Q: What does DFT-PBEsol give for CNV2 (P-6m2, no. 187)?
A: The transverse elastic wave velocity in the polycrystal is 4.493 km s⁻¹ and the Debye temperature (elastic) is 695.5 K.

Q: What does DFT-PBEsol give for Tc (Fm-3m, no. 225)?
A: The transverse elastic wave velocity in the polycrystal is 3.576 km s⁻¹ and the Debye temperature (elastic) is 493.1 K.
As measured, Tc (A3, P63/mmc) has a Debye temperature of 411 K. As measured, Tc (hcp, P63/mmc) has a transverse speed of sound of 3270 m/s, or 3.27 km/s (polycrystal, 298 K).

Q: What does SevenNet-0 (machine-learned potential) give for Al3Pd2Pt2Zn (Fmm2, no. 42) (remark: doubtful)?
A: The transverse elastic wave velocity in the polycrystal is 1.242 km s⁻¹ and the Debye temperature (elastic) is 171.7 K.

Task: estimate the PET-OMat-S (machine-learned potential) result for ordered Li2Se0.75S0.25 (Pm-3m, no. 221).
Answer: transverse elastic wave velocity in the polycrystal 3.118 km s⁻¹ and Debye temperature (elastic) 395.6 K

Task: estimate the DFT-PBEsol result for ordered Sc0.5In0.5N (P-4m2, no. 115) (-1% biaxial strain in the (001) plane).
Answer: transverse elastic wave velocity in the polycrystal 2.840 km s⁻¹ and Debye temperature (elastic) 389.2 K

Q: What does PET-OMAD-S (machine-learned potential) give for Cd4Te3Se (P-43m)?
A: The transverse elastic wave velocity in the polycrystal is 1.508 km s⁻¹ and the Debye temperature (elastic) is 158.1 K.

Q: What does DFT-PBEsol give for Ca4OSe3 (Pm-3m, no. 221)?
A: The transverse elastic wave velocity in the polycrystal is 3.233 km s⁻¹ and the Debye temperature (elastic) is 374.8 K.

Q: What does PET-OMAD-S (machine-learned potential) give for B6HfV2 (R-3m, no. 166)?
A: The transverse elastic wave velocity in the polycrystal is 5.421 km s⁻¹ and the Debye temperature (elastic) is 871.5 K.

Task: estimate the PET-OMAD-S (machine-learned potential) result for PdRh3 (Pm-3m).
Answer: transverse elastic wave velocity in the polycrystal 3.237 km s⁻¹ and Debye temperature (elastic) 448.9 K

Q: What does PET-OMAD-S (machine-learned potential) give for ordered CdTe0.75S0.25 (P-43m, no. 215)?
A: The transverse elastic wave velocity in the polycrystal is 1.482 km s⁻¹ and the Debye temperature (elastic) is 157.2 K.

Q: What does DFT-PBE give for Sr2SeS (P4/mmm)?
A: The transverse elastic wave velocity in the polycrystal is 2.707 km s⁻¹ and the Debye temperature (elastic) is 288.8 K.

Task: estimate the DFT-PBEsol result for α-GeTe (R3m, no. 160) (-1.6% biaxial strain in the (0001) plane).
Answer: transverse elastic wave velocity in the polycrystal 2.362 km s⁻¹, Debye temperature (elastic) 262.6 K and hole effective mass (harmonic mean over directions) 0.232 m_0
As measured, GeTe (R3m) has a hole mass of 0.3 m_e (2e+20 carriers per cm³, density-of-states). As measured, unstrained GeTe (R3m) has a Debye temperature of 166 K (calorimetric, low-temperature limit). As measured, unstrained GeTe (rhombohedral, R3m) has a transverse speed of sound of 1.959 km/s (ceramic, 300 K, ultrasonic flaw detector).

Q: What does PET-OMAD-S (machine-learned potential) give for ordered Hf0.5Ti0.5H2 (P4/mmm, no. 123) (remark: doubtful: it relaxed to a cell whose proportions differ from the given one's by over 8%)?
A: The transverse elastic wave velocity in the polycrystal is 1.464 km s⁻¹ and the Debye temperature (elastic) is 250.5 K.

Q: What does DFT-PBEsol give for PbSnTe2 (P4/mmm, no. 123)?
A: The transverse elastic wave velocity in the polycrystal is 1.973 km s⁻¹ and the Debye temperature (elastic) is 205.0 K.
When Pb0.50Sn0.50Te (alloy, NaCl type, Fm-3m) is measured, the Debye temperature is 181.7 K (6.8e+19 carriers per cm³, from elastic constants).

Task: estimate the DFT-PBEsol result for BeTe4Zn3 (P-43m, no. 215).
Answer: transverse elastic wave velocity in the polycrystal 2.205 km s⁻¹ and Debye temperature (elastic) 245.7 K

Task: estimate the DFT-PBEsol result for SrPb (P4/mmm).
Answer: transverse elastic wave velocity in the polycrystal 1.653 km s⁻¹ and Debye temperature (elastic) 170.9 K

Q: What does DFT-PBEsol give for AlAs4Ga2In (P-4m2, no. 115)?
A: The transverse elastic wave velocity in the polycrystal is 2.715 km s⁻¹ and the Debye temperature (elastic) is 311.4 K.

Q: What does DFT-PBEsol give for CsRbI2 (P4/mmm)?
A: The transverse elastic wave velocity in the polycrystal is 1.130 km s⁻¹ and the Debye temperature (elastic) is 100.3 K.

Task: estimate the DFT-PBEsol result for AsB4Sb3 (P-43m, no. 215).
Answer: transverse elastic wave velocity in the polycrystal 3.958 km s⁻¹ and Debye temperature (elastic) 507.1 K

Task: estimate the PET-OMAD-S (machine-learned potential) result for Os3RuSi4 (Im-3m, no. 229).
Answer: transverse elastic wave velocity in the polycrystal 3.149 km s⁻¹ and Debye temperature (elastic) 450.4 K

Task: estimate the DFT-PBEsol result for ordered BeSe0.75S0.25 (P-43m, no. 215).
Answer: transverse elastic wave velocity in the polycrystal 3.799 km s⁻¹ and Debye temperature (elastic) 494.8 K

Q: What does DFT-PBEsol give for ordered K1.75Na0.25S (P-43m, no. 215)?
A: The transverse elastic wave velocity in the polycrystal is 2.260 km s⁻¹ and the Debye temperature (elastic) is 237.4 K.

Q: What does optB88-vdW give for GaBP2 (P-4m2)?
A: The transverse elastic wave velocity in the polycrystal is 4.696 km s⁻¹ and the Debye temperature (elastic) is 613.2 K.

Task: estimate the DFT-PBEsol result for Al2BGaN4 (I-4, no. 82).
Answer: transverse elastic wave velocity in the polycrystal 5.853 km s⁻¹ and Debye temperature (elastic) 916.5 K

Q: What does DFT-PBE give for ordered Rb0.5K0.5F (P4/mmm, no. 123)?
A: The transverse elastic wave velocity in the polycrystal is 2.187 km s⁻¹ and the Debye temperature (elastic) is 258.8 K.

Task: estimate the DFT-PBEsol result for CdZnS2 (P-4m2) (-2.4% biaxial strain in the (001) plane).
Answer: transverse elastic wave velocity in the polycrystal 2.228 km s⁻¹ and Debye temperature (elastic) 268.9 K

Task: estimate the PET-OMAD-S (machine-learned potential) result for AgBr4Na3 (Pm-3m, no. 221).
Answer: transverse elastic wave velocity in the polycrystal 1.759 km s⁻¹ and Debye temperature (elastic) 200.6 K

Task: estimate the DFT-PBEsol result for As2BGa (P-4m2, no. 115).
Answer: transverse elastic wave velocity in the polycrystal 3.538 km s⁻¹ and Debye temperature (elastic) 446.0 K

Task: estimate the PET-OMAD-S (machine-learned potential) result for ordered Ba0.5Sr0.5F2 (P4/mmm, no. 123).
Answer: transverse elastic wave velocity in the polycrystal 2.384 km s⁻¹ and Debye temperature (elastic) 305.1 K